BEEF-vdW predicts that fluorite CdF2 in Fm-3m has a longitudinal sound velocity of 4.48 km s⁻¹, a S-wave velocity V_S of 2.08 km s⁻¹ and a Debye temperature of 279 K. In experiments on it, the longitudinal speed of sound is 4.838 km/s (fluorite, 295 K, Hill average of single-crystal constants, ultrasonic pulse), the transverse speed of sound is 2.274 km/s (fluorite, 295 K, Hill average of single-crystal constants, ultrasonic pulse) and the Debye temperature is 317 K (CaF2 type, 298 K, diffraction, X-ray Debye-Waller factors).
optB86b-vdW predicts that hcp Co in P63/mmc has a longitudinal sound velocity of 6.45 km s⁻¹, a S-wave velocity V_S of 3.51 km s⁻¹ and a Debye temperature of 530 K. When it is measured, the longitudinal speed of sound is 5.73 km/s (polycrystal), the transverse speed of sound is 3000 m/s and the Debye temperature is 385 K (hexagonal, mean value).
rVV10 predicts that B1 potassium fluoride has a longitudinal sound velocity of 4.91 km s⁻¹, a S-wave velocity V_S of 2.71 km s⁻¹ and a Debye temperature of 331 K. Measurements on it find a longitudinal speed of sound of 4.64 km/s (at 298 K), a transverse speed of sound of 2.548 km/s (NaCl structure, polycrystal, derived from elastic constants and density, VRH average) and a Debye temperature of 336 K (calorimetric, low-temperature limit).
r2SCAN+rVV10 predicts that non-crystalline Si0.59Sr0.24B0.17O0.607N0.712 (remark: a learned potential made the glass) has a longitudinal sound velocity of 6.40 km s⁻¹ and a transverse sound speed c_T of 3.59 km s⁻¹.